Values from experiment

[lab-measured] CeB6 (simple cubic, Pm-3m, Z = 1): unit cell volume = 71.02 Å³, or 10.15 Å³ per atom
[lab-measured] CuPrO2 (delafossite, R-3m, hexagonal axes, Z = 3): unit cell volume = 208.3 Å³, or 17.36 Å³ per atom
[lab-measured] NiAl (B2, Pm-3m, 2 atoms per cell): unit cell volume = 24.06 Å³, or 12.03 Å³ per atom
[lab-measured] LaNi2 (C15, Fd-3m, 24 atoms per cell): unit cell volume = 395.4 Å³, or 16.48 Å³ per atom
[lab-measured] Cs5Mo21Se23 (P63/m, Z = 2, diffraction): unit cell volume = 2415 Å³, or 24.64 Å³ per atom
[lab-measured] CaS (rock salt, Fm-3m, 8 atoms per cell): unit cell volume = 185.2 Å³, or 23.15 Å³ per atom
[lab-measured] AlP (cubic, F-43m, 8 atoms per cell): unit cell volume = 162.8 Å³, or 20.35 Å³ per atom
[lab-measured] BSbC48F40 (I-4, 180 atoms per cell, 110 K, diffraction): unit cell volume = 2325 Å³, or 12.91 Å³ per atom
[lab-measured] Na7CeW10ClO65 (Imm2, Z = 2, diffraction): unit cell volume = 3095 Å³, or 18.42 Å³ per atom
[lab-measured] CsK2 (MgZn2 type (C14), P63/mmc, 12 atoms per cell): unit cell volume = 1050 Å³, or 87.50 Å³ per atom
[lab-measured] MgO (Fm-3m, 8 atoms per cell, powder, 294 K, Debye-Scherrer X-ray diffraction): unit cell volume = 74.68 Å³, or 9.34 Å³ per atom
[lab-measured] K4LiIO6 (Pbca, 96 atoms per cell, diffraction): unit cell volume = 1466 Å³, or 15.27 Å³ per atom
[lab-measured] RbHSeO4 (P1, Z = 3, diffraction): unit cell volume = 338.9 Å³, or 16.14 Å³ per atom
[lab-measured] AgBr (Fm-3m, 8 atoms per cell, diffraction): unit cell volume = 192.3 Å³, or 24.04 Å³ per atom
[lab-measured] C10H7Br3N2O (P-1, 46 atoms per cell, 93 K, diffraction): unit cell volume = 581.3 Å³, or 12.64 Å³ per atom
[lab-measured] TlCuS (P4/nmm, 6 atoms per cell, X-ray diffraction): unit cell volume = 124.9 Å³, or 20.82 Å³ per atom
[lab-measured] Nb3Br8 (β, R-3m, hexagonal axes, 66 atoms per cell): unit cell volume = 1692 Å³, or 25.64 Å³ per atom
[lab-measured] Ba4Ga2FeS6F4 (Pnma, Z = 4, 293 K, diffraction): unit cell volume = 1465 Å³, or 21.54 Å³ per atom
[lab-measured] VH2 (fcc, Fm-3m, Z = 4): unit cell volume = 77.91 Å³, or 6.49 Å³ per atom
[lab-measured] RuS2 (Pa-3, Z = 4): unit cell volume = 176.5 Å³, or 14.71 Å³ per atom
[lab-measured] Sr10(AsO4)6F2 (apatite, P63/m, 42 atoms per cell): unit cell volume = 639.6 Å³, or 15.23 Å³ per atom
[lab-measured] Ho3Fe5O12 (garnet, Ia-3d, 160 atoms per cell): unit cell volume = 1897 Å³, or 11.86 Å³ per atom
[lab-measured] Na3SrLaZnSi6O17 (Pcca, Z = 4, diffraction): unit cell volume = 1432 Å³, or 12.35 Å³ per atom
[lab-measured] HoRhIn5 (P4/mmm, Z = 1, single crystal, single-crystal X-ray diffraction): unit cell volume = 155.7 Å³, or 22.24 Å³ per atom
[lab-measured] LaAgSeO (P4/nmm, 8 atoms per cell): unit cell volume = 158.2 Å³, or 19.78 Å³ per atom
[lab-measured] GdGaCo (Pnma, Z = 4, diffraction): unit cell volume = 221.4 Å³, or 18.45 Å³ per atom
[lab-measured] CsNd2Ag3Te5 (Cmcm, Z = 4, 293 K, diffraction): unit cell volume = 1401 Å³, or 31.85 Å³ per atom
[lab-measured] Sr2CuO3 (orthorhombic chain cuprate, Immm, 12 atoms per cell, powder X-ray diffraction): unit cell volume = 173.6 Å³, or 14.47 Å³ per atom
[lab-measured] FeSb(PbO3)2 (Fm-3m, Z = 4, 300 K, powder X-ray diffraction): unit cell volume = 508.9 Å³, or 12.72 Å³ per atom
[lab-measured] Cs3CdBr5 (I4/mcm, Z = 4, diffraction): unit cell volume = 1451 Å³, or 40.29 Å³ per atom
[lab-measured] H6C2N2O (P21/c, 44 atoms per cell, 223 K, diffraction): unit cell volume = 391.6 Å³, or 8.90 Å³ per atom
[lab-measured] CsEuF3 (Pm-3m, Z = 1): unit cell volume = 109.2 Å³, or 21.84 Å³ per atom